compound; space group; case; method; result; observed
NaSiBO4; Pc; no spin; DFT (r2SCAN); formation energy -2.7 eV/atom; -
SiAsH; P3m1, no. 156; -; r²SCAN+rVV10; cell volume per atom 19 Å³ per atom; -
Co5F12; P2/m, no. 10; -; r²SCAN+U; D_calc 4.12 g/cm^3; -
TiAl2Ge; I4/mmm, no. 139; -; DFT (r2SCAN); magnetization M 0.0 μB/atom; -
rhombohedral CrCl3; R-3, no. 148; double counting: following, kelvin: 600; PBEsol+DMFT at 600 K, paramagnetic; "E_g (DMFT, paramagnetic) 2.2 eV; largest dynamically screened local magnetic moment along a single axis in the paramagnetic phase (DMFT) 3.0 μ_B; largest equal-time local moment along one axis in DMFT 3.21 μ_B"; CrCl3 (R-3): optical gap = 1.76 eV (single crystal, low-temperature absorbance)
(100)-oriented HfTiO4 surface; C2/m, no. 12; 6.1 Å slab; B3LYP; calculated band gap 3.8 eV; HfTiO4 (orthorhombic, Pbcn): optical gap = 3.42 eV (film, annealed, indirect allowed transition, XPS Hf:Ti 0.38:0.62, optical absorption)
Ba2ClF3; Pn-3m, no. 224; -; PET-OMAD-S (machine-learned potential); cell volume per atom 23 Å³ per atom; -
V6WRe; P4/mmm; -; DFT (r2SCAN); "D_calc 10.27 g/cm^3; E_coh per atom 5.62 eV/atom; total DOS at the Fermi energy 1.17 per eV per atom"; -